With HSE, we obtain for tetragonal BaAuH in P4/nmm a computed minimum direct band gap of 1.16 eV. With vdW-DF3-opt2, we obtain for trigonal BeCl2 in P-3m1 a computed minimum vertical gap of the isolated monolayer minus its band gap of 0.42 eV, a monolayer ionization potential of 7.80 eV, a work function difference ΔΦ between the two faces of a free-standing layer of 0.00 eV, a computed bandgap difference ΔEg (isolated layer minus bulk crystal) of 0.10 eV and a net magnetic moment per unit area of a freestanding monolayer of 0 μB per nm². With GGA-PBEsol, we obtain for tetragonal AuGa8 in I4/mmm (wavelength: 633, thickness: 10) a plasma energy (minimum over polarisation directions) of 8.99 eV, a reflectance at 633 nm of 90 %, a −Re(ε)/Im(ε) at a wavelength of 633 nm of 2.33, a L* of 96, a CIELAB a* of 0.00 and a CIE b* of 0.00. Calculations on a sheet of VCrF6 with GGA-PBEsol (remark: doubtful) yield a maximum local spin moment of 2.843 Bohr magnetons. Calculations on cubic WPdSi in F-43m with PET-OMat-S (machine-learned potential) (remark: doubtful: the cell is unstable against strain in DFT) yield a stiffness matrix element C11 of 107.4 GPa, a stiffness matrix element C12 of 180.0 GPa and a stiffness matrix element C44 of -61.96 GPa. Calculations on HfTaB3 in Cmcm with GGA-PBEsol yield a ρ of 11.26 g cm⁻³ and a Fermi-level density of states of 0.35 per eV per atom. With HSE06@PBE, we obtain for zinc-blende CdTe in F-43m (-0.5% biaxial strain in the (001) plane) a computed bandgap of 1.4 eV. Measurements on unstrained CdTe (F-43m) find a band gap of 1.44 eV. Calculations on tetragonal Li9Mn2P4Cl in I4/m with r²SCAN+rVV10 yield a signed distance to the hull of all other phases (positive above) of 43 meV/atom. With r²SCAN, we obtain for hexagonal TaCuB4 in P6/mmm an E_f of -0.2 eV atom⁻¹. Calculations on Nb2Pd in Fmmm (wavelength: 633, thickness: 10) with PBEsol, from the optical spectrum yield a ħω_p (Drude) of 6.00 eV. With r²SCAN+rVV10, we obtain for tetragonal NaAlS2 in I-42d an atomic volume of 22 Å^3/atom. With GGA-PBEsol, we obtain for tetragonal Ga2AlPAs2 in I-4m2 an atomic volume of 22 Å^3/atom. With PBEsol with the coupling to phonons, we obtain for TaGe2 in P6222 an electronic specific heat coefficient γ of 4.62 mJ/(mol K²). With r²SCAN, we obtain for rhombohedral AgRuO3 in R-3 a computed minimum direct band gap of 0.60 eV. With r²SCAN+U, we obtain for rhombohedral Co2CrTaO6 in R3 an E_f of -2.2 eV atom⁻¹. Calculations on rock salt ZnO with PBE0@PBE yield a computed Eg (direct) of 4.445 eV. Experimentally, ZnO (P63mc) has a band gap of 3.4 eV (0 K). Calculations on Cs2Ni3S4 in Fmmm (temperature: 600, bands: hse06, carriers: electrons, doping: 21) with strained cells' stresses (r²SCAN) yield a longitudinal elastic modulus (AMSET input) of 37 GPa. With r²SCAN linear response, mean field, we obtain for rhombohedral LaBi3Fe4O12 in R3c a mean-field Néel temperature T_N from linear-response theory of 920 K. With GGA-PBE, we obtain for InB2Sb3 in Imm2 an a-axis length of 3.954 Å, a b of 12.08 Å, a c-axis lattice parameter of 5.833 Å, a ρ of 5.982 g cm⁻³, a mean nearest-neighbour distance of 2.392 Å and a minimum atomic pair distance r_min of 2.315 Å. Calculations on tetragonal Nb4CN3 in P4/mmm with r²SCAN yield a lowest optical-branch frequency at the BZ center (negative for an imaginary mode) of -110.5 cm-1. Calculations on monoclinic HfTiS4 in Pc with GGA-PBEsol (remark: doubtful: the gap is so narrow that the bands may be inverted) yield a direction-averaged hole mass mh (harmonic mean) of 0.359 m_0. With r²SCAN, we obtain for orthorhombic CoB (010) in Cmcm (non-spin-polarized) a WF of 5.1 eV. With HSE, we obtain for tetragonal SnSi2Ge3 (100) in I-4m2 (film thickness: 6.1 Å, termination: H) a surface ionisation energy of 4.9 eV. With r²SCAN, we obtain for Nd4Ti4O9Se5 in P4/mmm a ρ of 5.69 g cm⁻³ and a signed distance to the hull of all other phases (positive above) of 41 meV/atom. With HSE, we obtain for MgAl2As2 in R-3m a computed minimum direct band gap of 2.00 eV and a ρ of 3.54 g cm⁻³. Calculations on BaAgP in P63/mmc with HSEsol yield a computed bandgap of 0.6 eV. With GGA-PBE, we obtain for CsCaYCl6 in P312 a ρ of 2.33 g cm⁻³, a signed distance to the hull of all other phases (positive above) of -15 meV/atom and a cohesive energy (E_coh) of 4.08 eV atom⁻¹. Calculations on Lu3Si5 on Si, 1/3 Bi in plane 2, doped to 3 × 10²⁰ cm⁻³ with GGA-PBE yield a work of separation (WoS) of 1.68 J m⁻². Calculations on tetragonal LaOBr in P4/nmm with GGA-PBEsol yield a ρ of 6.28 g cm⁻³. Experiment gives it a density of 6.11 g/cm³ (PbFCl type, X-ray density from lattice constants, X-ray diffraction). Calculations on tetragonal Rb3TlF6 in I4/mmm with r²SCAN yield an E_f of -2.5 eV atom⁻¹. With r²SCAN+rVV10, we obtain for rhombohedral Ca2MgMn6P6 in R-3 an E_f of -0.9 eV atom⁻¹. Calculations on orthorhombic Ca2HgN in Cmcm with r²SCAN+rVV10 yield an atomic volume of 21 Å^3/atom.